First-principles data

At the DFT-HSE06 level, monoclinic AgTaOCl4 [C2/m] shows a calculated band gap of 3.3 eV.
At the GW (G0W0@PBE) level, zinc blende ZnS [F-43m] (under 1.5 GPa pressure) shows a calculated band gap of 3.5 eV. Experimentally, ZnS (β, F-43m) at ambient pressure has a band gap of 3.54 eV (300 K).
At the LAK level, trigonal AlTaCN [P3m1] (remark: doubtful: it includes the strain energy of another functional's geometry) shows a heat of formation of -0.6 eV atom⁻¹.
At the HSE06@PBE level, rock salt strontium telluride [Fm-3m] ((001)-plane biaxial strain: +0.8%) shows a calculated minimum direct band gap of 3.248 eV. Experimentally, unstrained SrTe (Fm-3m) has a smallest direct gap of 3.6 eV (optical spectroscopy).
At the BLYP level, zinc blende Si0.5Ge0.5 shows a calculated minimum direct band gap of 0.721 eV.
At the r2SCAN+rVV10, for the best-conducting or the mean polarisation level, rhombohedral AgTi3S6 [R-3] shows a lowest plasmon energy (best-conducting or mean polarization) of 0.69 eV.
At the DFT-HSE06 level, tetragonal Mg2ZnO3 [I4/mmm] shows a heat of formation of -2.3 eV atom⁻¹.
At the DFT-PBEsol level, tetragonal B2AlPSb2 [I-4m2] shows a heat of formation of 0.3 eV atom⁻¹.
At the G0W0@r2SCAN level, rhombohedral germanium monosulfide [R3m] (start: r²SCAN) shows a smallest direct energy gap from single-shot GW with r²SCAN orbitals and eigenvalues of 0.75 eV and an E_g,dir − E_g (G0W0 on r2SCAN) of 0.13 eV. Measurements on GeS (Pnma) find a smallest direct gap of 1.6 eV (single crystal, room-temperature absorption).
At the DFT-HSE06 level, tetragonal KGa3 [I-4m2] shows a calculated E_g^dir of 0.67 eV.
At the DFT-r2SCAN level, BaAuBi [P63/mmc] shows a net magnetization of 0.0 μB per atom.
According to r2SCAN+rVV10, K3BP2 [C2/c] has an orientation-averaged dn/dp of 17.19 10⁻³ per GPa, a stress-optical constant C_max of 70.06 per TPa, a maximum M_2 (longitudinal acoustic mode) of 12.97 10⁻¹⁵ s³/kg and a maximum n⁷p²/(ρv) for Brillouin scattering of 1445 10⁻⁹ m² s/kg.
According to DFT-r2SCAN, tetragonal barium molybdate [I4_1/amd] has a net magnetization of 0.0 μB per atom.
At the DFT-r2SCAN level, orthorhombic EuTmCuS3 [Cmcm] (remark: 4f moments left out; the magnetic order is undecided) shows a net magnetization of 1.2 μB per atom.
At the DFT-r2SCAN level, monoclinic Cs2PO3 [C2/m] shows a total (electronic + ionic) dielectric constant of 7.
At the DFT-HSE06 level, tetragonal silver indium telluride [P-4m2] shows a calculated band gap of 0.7 eV. In experiments on AgInTe2 (I-42d), the band gap is 0.96 eV.
At the DFT-r2SCAN level, orthorhombic CsRb2(BH4)3 [Imm2] shows a heat of formation of -0.4 eV atom⁻¹.
According to DFT-r2SCAN, β-cristobalite-type germanium dioxide [I-42d] has a ρ of 3.604 g/cm^3, a mean NN distance of 1.748 angstrom, a unit-cell edge length a of 5.059 angstrom, a lattice parameter c of 7.534 angstrom and a mean distance between the germanium site and the 4 closest atoms of 1.748 angstrom. Experimentally, GeO2 (amorphous) has a density of 3.6 g/cm³.
At the DFT-r2SCAN level, orthorhombic LaMgAl2 [Cmmm] shows a ρ of 3.65 g/cm^3, a formation energy with respect to competing phases of 43 meV per atom, an energy of cohesion of 3.57 eV atom⁻¹ and a DOS(E_F) of 0.46 per eV per atom.
According to r2SCAN, of the electrons alone, at long wavelengths, Cs2WO4 [Pnma] has a refraction index of 1.631 and a Δn of 0.013.
According to DFT-PBEsol, HgSO4 [Pmn21] has a net magnetization of 0.0 μB per atom.
According to r2SCAN+rVV10, tetragonal RbK2AuSi4 [P-4m2] has a ρ of 3.24 g/cm^3 and an energy of cohesion of 3.35 eV atom⁻¹.
At the DFT-r2SCAN level, tetragonal UAsP [P4/nmm] shows a ρ of 9.31 g/cm^3, an energy of cohesion of 4.77 eV atom⁻¹ and a DOS(E_F) of 0.374 per eV per atom.
According to DFT-r2SCAN, rhombohedral ScThN2 [R-3m] has a mean atomic volume of 14 Å^3/atom.